First-principles data

| Compound | Space group | Case | Theory | Remark | Calculated Eg [eV] | experiment |
|---|---|---|---|---|---|---|
| Rb2SrP2O6 | C2/m, No. 12 | - | HSE06 | - | 6.19 | - |
| hafnium monosulfide | P63/mmc, No. 194 | - | HSE06 | - | 0.00 | - |
| Ca3SeF4 | R-3m, No. 166 | - | HSE06 | - | 3.93 | - |
| RbGaSn2F8 | P-1 | - | HSE06 | - | 4.39 | - |
| Nb7Co intermetallic | Pm-3, No. 200 | - | mBEEF | - | 0.00 | - |
| tungsten chromium oxide (WCrO4) | Immm, No. 71 | - | AM05 | doubtful: the cell's symmetry or starting geometry may have kept it from a lower structure | 0.00 | - |
| barium zinc molybdenum oxide (Ba2ZnMoO6) | Fm-3m, No. 225 | - | sX-LDA | - | 3.49 | - |
| C10H13NO | P1, No. 1 | - | r²SCAN+rVV10 | - | 4.31 | - |
| Sr2GeS8O28 | P21/c, No. 14 | - | HSE06 | - | 5.73 | - |
| Sc2Hf2O7 | C2/m | - | HSE06 | - | 6.07 | - |
| cesium thorium nitride (CsTh3N4) | R-3m, No. 166 | - | r²SCAN+rVV10 | - | 0.00 | - |
| GaAl3SeTe5 | Pm, No. 6 | - | rev-vdW-DF2 | - | 0.00 | - |
| PbFe2(AsO4)2(OH)2 | C2/m | - | r²SCAN+U | - | 2.29 | - |
| strontium gold germanide (SrAu10Ge2) | Fmmm, No. 69 | - | HSE06 | - | 0.00 | - |
| InCl3 | R-3 | - | HSE06 | - | 5.04 | - |
| MnIrCo4 intermetallic | F-43m, No. 216 | - | HSE06 | - | 0.00 | - |
| sodium indium phosphide (Na3InP2) | Ibam, No. 72 | -3% biaxial strain in the (001) plane | HSE06 | - | 1.59 | unstrained Na3InP2 (P21/c): band gap 1.37 eV (powder, UV-Vis reflectance) |
| Y2CuZn3Ga4 intermetallic | P-4m2, No. 115 | - | r2SCAN | - | 0.00 | - |
| francium magnesium antimonide (FrMgSb) | P4/nmm, No. 129 | - | HSE06 | - | 1.34 | - |
| gallium(III) arsenide | P42/mnm, No. 136 | - | LDA | - | 0.47 | GaAs (zincblende, F-43m): band gap 1.42 eV (297 K, earlier measurement quoted from literature) |
| magnesium manganese iron hydride (Mg2MnFe2H10) | P1, No. 1 | - | HSE06 | - | 3.27 | - |
| rubidium nickel neptunium sulfide (Rb2Ni3NpS6) | Fmmm, No. 69 | - | r2SCAN | - | 0.43 | - |
| magnesium zinc sulfide (MgZnS2) | Pna21, No. 33 | start: r²SCAN | GW (G₀W₀@r²SCAN) | - | 4.65 | - |
| C10H15AuClOP | P-1 | - | r²SCAN+rVV10 | - | 3.87 | - |
| chalcanthite (CuSO4·5H2O) | - | - | r²SCAN+rVV10 | - | 1.59 | - |
| PuIrSn intermetallic | P-62m, No. 189 | - | r2SCAN | - | 0.00 | - |
| sodium scandium lead oxide (NaScPb2O6) | R3, No. 146 | -0.5% biaxial strain in the (10-10) plane | LDA | - | 1.04 | - |
| MoGeO2 | R-3m | -1% uniaxial strain along [11-20] | HSE12s | - | 0.00 | - |
| indium aluminum telluride (InAlTe3) | P21/m, No. 11 | - | SCAN0 | - | 1.90 | - |
| ScSeCl | Pmmn, No. 59 | - | GW (G₀W₀@r²SCAN) | - | 2.92 | - |
| CdZn2Te3 | Cc | start: r²SCAN | GW (G₀W₀@r²SCAN) | - | 2.31 | - |
| indium gallium sulfide (InGaS2) | I4/mcm, No. 140 | - | r2SCAN | - | 0.00 | - |